{"compound": "NaCaTi2VSiO10", "space_group": "P21, No. 4", "method": "DFT-r2SCAN", "magnetic moment per atom [Bohr magnetons per atom]": 0.00}
{"compound": "LiZn2AlS4", "space_group": "I-42m, No. 121", "method": "HSE06 with spin-orbit coupling", "HSE06+SOC band gap [eV]": 4.10, "HSE06 valence-band split-off energy [eV]": 0.085, "spin splitting at the top of the valence band with the HSE06 hybrid functional [meV]": 0.000, "HSE06 Rashba coefficient α_R at the VBM [eV Å]": 0.03, "CB-edge spin splitting Δ_c from HSE06 [meV]": 0.000, "HSE06 conduction-band-edge Rashba constant [eV Å]": 0.00}
{"compound": "zinc-blende indium phosphide", "space_group": "F-43m, No. 216", "system": "(110) slab, 10.5 Å film", "experiment": "surface ionisation energy 5.68 eV (single crystal, (110) face, photoelectric threshold)", "method": "HSEsol", "surface ionization potential [eV]": 5.65}
{"compound": "BaGe3", "space_group": "P63/mmc, No. 194", "method": "r²SCAN+rVV10", "solar absorptance of a flat surface [%]": 46, "localized surface plasmon resonance quality factor −ε_1/ε_2 at 555 nm": 0.00, "reflectance R at λ = 555 nm [%]": 52, "reflectance difference between polarizations at 555 nm [points]": 39}
{"compound": "AlN", "space_group": "F-43m", "system": "-2% biaxial strain in the (111) plane", "experiment": "AlN (F-43m): static permittivity 8.07 (film, from the ellipsometric dielectric function)", "method": "PW91", "static dielectric constant κ": 8.2}
{"compound": "ScFeSi", "space_group": "Pnma, No. 62", "system": "no spin", "method": "DFT-r2SCAN", "atomic volume [Å³/atom]": 14.5}
{"compound": "zinc indium sulfide", "space_group": "P21/m, No. 11", "experiment": "ZnIn2S4 (layered hexagonal): density 4.38 g/cm³", "method": "r²SCAN+rVV10", "volumetric mass density [g cm⁻³]": 4.39, "energy relative to the most stable decomposition products [meV/atom]": 12, "cohesive energy E_c [eV per atom]": 3.58}
{"compound": "Ra2SnO4", "space_group": "I4/mmm", "method": "DFT-HSE06", "computed band gap E_g [eV]": 3.89}
{"compound": "SiSn", "space_group": "I-4m2, No. 119", "method": "DFT-PBE", "D(E) averaged from about 0.2 eV below to about 0.2 eV above E_F [states/eV per atom]": 0.414, "avg. Fermi velocity v_F [10⁵ m/s]": 12.26}
{"compound": "LaPS4", "space_group": "I41/acd, No. 142", "method": "r²SCAN+rVV10", "atomic volume [Å³/atom]": 24.6}
{"compound": "thorium dodecaboride", "space_group": "Fm-3m, No. 225", "method": "DFT-PBE", "ΔH_f [eV per atom]": -0.26}
{"compound": "Rb2AgAuCl4", "space_group": "Fmmm, No. 69", "method": "r²SCAN+rVV10", "atomic volume [Å³/atom]": 28.6}
{"compound": "Lu2Fe3Si", "space_group": "P63/mmc, No. 194", "system": "double counting: fixed, kelvin: 600", "method": "PBEsol+DMFT at 600 K with a fixed double counting, paramagnetic", "PM-state E_gap (DMFT) [eV]": 0.0, "DMFT mass enhancement 1/Z": 3.1, "coefficient of the T-linear electronic heat capacity per formula unit in DMFT [mJ/(mol K²)]": 138.0, "largest long-lived local moment along one axis in paramagnetic DMFT [Bohr magnetons]": 1.3, "largest instantaneous local magnetic moment along one axis from DMFT [Bohr magnetons]": 2.13}
{"compound": "KNiCoS2", "space_group": "I-4m2, No. 119", "method": "DFT-r2SCAN", "volumetric mass density [g cm⁻³]": 3.98, "energy relative to the most stable decomposition products [meV/atom]": 20, "cohesive energy E_c [eV per atom]": 3.98, "DOS at E_F [per eV per atom]": 0.37}
{"compound": "AlPb3", "space_group": "Pm-3m, No. 221", "method": "PET-OMAD-S (machine-learned potential)", "bulk modulus B [GPa]": 43}
{"compound": "TiCrB2", "space_group": "Pmc21", "method": "DFT-r2SCAN", "volumetric mass density [g cm⁻³]": 5.44, "energy relative to the most stable decomposition products [meV/atom]": 124, "cohesive energy E_c [eV per atom]": 5.85, "DOS at E_F [per eV per atom]": 0.20}
{"compound": "monoclinic chromium triiodide", "experiment": "CrI3 (phase not stated): formation enthalpy -205 kJ/mol (298 K)", "method": "r²SCAN+rVV10", "ΔH_f [eV per atom]": -0.64}
{"compound": "NH4MnAs3S6", "space_group": "R3, No. 146", "method": "DFT-r2SCAN", "largest site-resolved magnetic moment [Bohr magnetons]": 4.31, "net magnetization [T]": 0.00, "E(lowest non-FM order) − E(FM) [meV per magnetic atom]": -3}
{"compound": "YIn2N3", "space_group": "P-3m1", "method": "DFT (LDA)", "remark": "doubtful", "direction-averaged hole mass m_h (harmonic mean) [mₑ]": 0.639}
{"compound": "praseodymium(III) oxide", "space_group": "P-4m2, No. 115", "experiment": "Pr2O3 (P-3m1): highest zone-centre phonon 413 cm⁻¹ (single crystal, Raman spectroscopy)", "method": "DFT-r2SCAN", "remark": "without LO-TO splitting", "highest optical phonon frequency at Γ [cm⁻¹]": 539}
{"compound": "clinopyroxene CaZnGe2O6", "method": "a calculation of effective masses (r²SCAN on HSE06's structure, without spin-orbit coupling)", "effective hole mass m_h* along the direction of smallest mass [mₑ]": 2.58, "hole effective mass in the heaviest direction [mₑ]": 9.03, "vertical energy spacing from the valence band edge to the next band below [eV]": 0.09, "minimum interband spacing to the next-higher band over near-edge electron states [eV]": 2.26, "closest approach in energy of the top valence band to the next lower band around the VBM [eV]": 0.00, "splitting between the spin-up and spin-down conduction band minima [eV]": 0.00}
{"compound": "Sr3Be2P2F4", "space_group": "I4/mmm, No. 139", "method": "DFT-r2SCAN", "magnetic moment per atom [Bohr magnetons per atom]": 0.00}
{"compound": "PbAu2O4", "space_group": "I41/a, No. 88", "method": "DFT-r2SCAN", "magnetic moment per atom [Bohr magnetons per atom]": 0.00}
{"compound": "RbBiS2", "space_group": "R-3m, No. 166", "method": "r²SCAN+rVV10", "magnetic moment per atom [Bohr magnetons per atom]": 0.00}
{"compound": "RbKPb2O3", "space_group": "R32, No. 155", "method": "DFT-r2SCAN", "atomic volume [Å³/atom]": 23.6}
{"compound": "lithium disilicate", "space_group": "C2/c, No. 15", "experiment": "Li2Si2O5 (phase not stated): formation enthalpy -586.8 kcal/mol, or -2.827 eV/atom (single crystal, 298 K)", "method": "DFT-r2SCAN", "ΔH_f [eV per atom]": -2.83}
{"compound": "BaCuPb", "space_group": "P63/mmc, No. 194", "method": "DFT-r2SCAN", "magnetic moment per atom [Bohr magnetons per atom]": 0.00}
{"compound": "Ge2SeTe", "space_group": "Cm, No. 8", "system": "+1.5% uniaxial strain along [010], other dimensions held", "method": "DFT (LDA)", "computed smallest direct gap [eV]": 0.597}
{"compound": "TaPtAl", "space_group": "F-43m", "method": "DFT-HSE06", "magnetic moment per atom [Bohr magnetons per atom]": 0.00}
{"compound": "PtTa2Se6", "space_group": "C2/m, No. 12", "method": "r²SCAN+D4", "in-plane averaged ω_p [eV]": 2.49}
{"compound": "lithium antimonide", "space_group": "Fm-3m, No. 225", "system": "+2.4% biaxial strain in the (111) plane, other dimensions held", "method": "DFT-PBE", "average electron effective mass [mₑ]": 0.35}
{"compound": "Ga5AlP6", "space_group": "P3m1, No. 156", "system": "-1% biaxial strain in the (0001) plane", "method": "DFT-PBE", "remark": "without LO-TO splitting", "highest optical phonon frequency at Γ [cm⁻¹]": 446}